Laboratory data

GdCo5 (CaCu5 type, P6/mmm, Z = 1) by measurement -> unit-cell volume 85.27 Å³, or 14.21 Å³ per atom
C12H12CdN12 (P-1, 37 atoms per cell, 193 K, diffraction) by measurement -> unit-cell volume 430.6 Å³, or 11.64 Å³ per atom
NaYbP2O7 (P21/c, 44 atoms per cell, 293 K, diffraction) by measurement -> unit-cell volume 601.4 Å³, or 13.67 Å³ per atom
Al (Fm-3m, 4 atoms per cell, 298 K) by measurement -> unit-cell volume 66.38 Å³, or 16.60 Å³ per atom
Mn2O3 (bixbyite, Ia-3, 80 atoms per cell, 298 K, X-ray diffraction) by measurement -> unit-cell volume 833.5 Å³, or 10.42 Å³ per atom
YRh (Pm-3m, 2 atoms per cell) by measurement -> unit-cell volume 39.62 Å³, or 19.81 Å³ per atom
Pr4S3NCl3 (P63mc, 22 atoms per cell, diffraction) by measurement -> unit-cell volume 512 Å³, or 23.27 Å³ per atom
UFeO4 (Pbcn, Z = 4, diffraction) by measurement -> unit-cell volume 298.2 Å³, or 12.42 Å³ per atom
Si (δ, hP4, P63/mmc, 4 atoms per cell, metastable, decompressed from β-Si) by measurement -> unit-cell volume 78.53 Å³, or 19.63 Å³ per atom
HoSF (P4/nmm, 6 atoms per cell, single crystal, 293 K, single-crystal X-ray diffraction) by measurement -> unit-cell volume 96.65 Å³, or 16.11 Å³ per atom
Re2Zr (MgZn2 type (C14), P63/mmc, Z = 4) by measurement -> unit-cell volume 204.8 Å³, or 17.07 Å³ per atom
GdH3 (Na3As type, P63/mmc, Z = 2) by measurement -> unit-cell volume 81.47 Å³, or 10.18 Å³ per atom
NaCl (cubic, Fm-3m, 8 atoms per cell) by measurement -> unit-cell volume 179.4 Å³, or 22.43 Å³ per atom
LiSmAlF6 (P6322, Z = 2, diffraction) by measurement -> unit-cell volume 232.4 Å³, or 12.91 Å³ per atom
Rb3Zr2P5S18 (Cc, 112 atoms per cell, diffraction) by measurement -> unit-cell volume 3055 Å³, or 27.28 Å³ per atom
RbBr (B1, Fm-3m, Z = 4) by measurement -> unit-cell volume 327.1 Å³, or 40.89 Å³ per atom
BeSe (F-43m, 8 atoms per cell) by measurement -> unit-cell volume 136.4 Å³, or 17.05 Å³ per atom
Mn3Ir (L12 ordered cubic, Pm-3m, Z = 1) by measurement -> unit-cell volume 53.92 Å³, or 13.48 Å³ per atom
CeGeAu (P63mc, 6 atoms per cell, diffraction) by measurement -> unit-cell volume 136.7 Å³, or 22.79 Å³ per atom
SrC2 (tetragonal, I4/mmm, Z = 2) by measurement -> unit-cell volume 112.8 Å³, or 18.81 Å³ per atom
H16C6BrN (P21, 48 atoms per cell, 295 K, diffraction) by measurement -> unit-cell volume 449.4 Å³, or 9.36 Å³ per atom
Ca4Al6O13 (sodalite type, I-43m, 46 atoms per cell, single crystal, X-ray diffraction) by measurement -> unit-cell volume 695.5 Å³, or 15.12 Å³ per atom
GdRh4B4 (CeCo4B4 type, P42/nmc, Z = 2) by measurement -> unit-cell volume 209.1 Å³, or 11.61 Å³ per atom
Fe5SiB2 (tetragonal Cr5B3 type, I4/mcm, 32 atoms per cell, 20 K, powder XRD) by measurement -> unit-cell volume 317.5 Å³, or 9.92 Å³ per atom
Ni3TeO6 (R3, hexagonal axes, Z = 3, diffraction) by measurement -> unit-cell volume 310.2 Å³, or 10.34 Å³ per atom
Sr2B5H3O11 (C2, 42 atoms per cell, 296 K, diffraction) by measurement -> unit-cell volume 414.2 Å³, or 9.86 Å³ per atom
Ga4Ni3 (Ia-3d, Z = 16, diffraction) by measurement -> unit-cell volume 1486 Å³, or 13.27 Å³ per atom
BaCaAlF7 (P2/c, 40 atoms per cell, 293 K, diffraction) by measurement -> unit-cell volume 543.6 Å³, or 13.59 Å³ per atom
UOs2 (MgCu2 type, Fd-3m, 24 atoms per cell) by measurement -> unit-cell volume 421.5 Å³, or 17.56 Å³ per atom
TlBa2CaCu2O7 (tetragonal, P4/mmm, 13 atoms per cell) by measurement -> unit-cell volume 189.6 Å³, or 14.59 Å³ per atom
BaSm2NiO5 (Immm, Z = 2, diffraction) by measurement -> unit-cell volume 258.5 Å³, or 14.36 Å³ per atom
AgIn5Te8 (P-42m, 14 atoms per cell, powder X-ray diffraction) by measurement -> unit-cell volume 476.6 Å³, or 34.05 Å³ per atom